compound  symmetry  case  experimental value  method  remark  result
SrCuPu2N4  Cmcm  -  -  DFT-HSE06  -  theoretical band gap in one spin channel 2.76 eV
calcium ferrite-type MgAl2O4  -  Si atom occupying an Al lattice site, crystallographic site 4c, frac. coords. [0.09, 0.25, 0.9]  -  r2SCAN with HSE06 band edges  -  unpaired electron count at charge +1 0.00; unpaired electron count at charge 0 1; unpaired electron count at charge -1 0.00
BaYCuSe3  Cmcm  at 300 K  -  r2SCAN+rVV10  -  phonon thermal conductivity (κ_ph) 2.3 W m⁻¹ K⁻¹; isotope-pure lattice thermal conductivity (LTC) 2.3 W m⁻¹ K⁻¹; lattice thermal conductivity at a crystallite size of 100 nm 1.7 W m⁻¹ K⁻¹; lattice component of thermal diffusivity 1.4 mm²/s; ρc_v 1.57 MJ/(m³ K); heat-capacity-weighted anharmonic phonon linewidth as a percentage of frequency 2.2
CoNb2(P2O7)3  P21/c  -  -  r2SCAN+U  -  m_e*[010] 3.7 m₀; electron effective mass along a direction 15° from the reciprocal axis c* 9.4 m₀; electron m* at 15° relative to the a axis 34 m₀
NaSbSe2  R-3m  -0.75% (11-20) biaxial strain  -  DFT-PBEsol  -  lowest optical phonon frequency at Γ (imaginary shown as negative) 75.18 cm⁻¹
ScInN2  Pmn21  superlattice with a 2 + 2 repeat  -  DFT-r2SCAN  -  direction-averaged hole mass m_h (harmonic mean) 1.082 m₀; Hill shear modulus 49.19 GPa; VRH Young's modulus 132.4 GPa; ν (Hill average) 0.346; aggregate compressional wave velocity V_P 6.354 km s⁻¹; polycrystalline transverse sound velocity 3.083 km s⁻¹
Ag3SbS4  I-42m  -  -  r2SCAN shifted to the HSE06 gap  -  ordinary-ray index of refraction at a wavelength of 589 nm 3.17; index of refraction for c-polarized light (589 nm) 3.16
Ta2NiRu  I4/mmm  -  -  DFT-r2SCAN  -  formation energy per atom -0.25 eV atom⁻¹
MgS  P63mc  -  MgS (Fm-3m): bulk modulus 78.9 GPa (powder, high-pressure equation of state)  DFT-r2SCAN  -  pressure derivative of the band gap 88.0 meV/GPa; theoretical slope of E_g versus the natural logarithm of volume -5.27 eV; theoretical change in the smallest direct energy gap per unit volumetric strain -5.27 eV; hydrostatic bulk modulus 59.9 GPa
CuSb  Cmcm  -  -  DFT-r2SCAN  -  spectral extent of optical hyperbolicity 1.44 eV; average interband contribution to Im(ε) in the 800–2500 nm range 26
L12 VIr3  -  pressurized to 2 GPa  VIr3 (Pm-3m) at ambient pressure: volume 13.83 Å³/atom (diffraction)  DFT-PBEsol  -  V/N 13.6 A^3/atom
4H-SiC  P63mc  silicon divacancy  -  DFT-HSE06  v_Si–v_Si(0) can rearrange into a lower defect; shallow levels aren't counted  highest thermodynamically stable charge state 0 e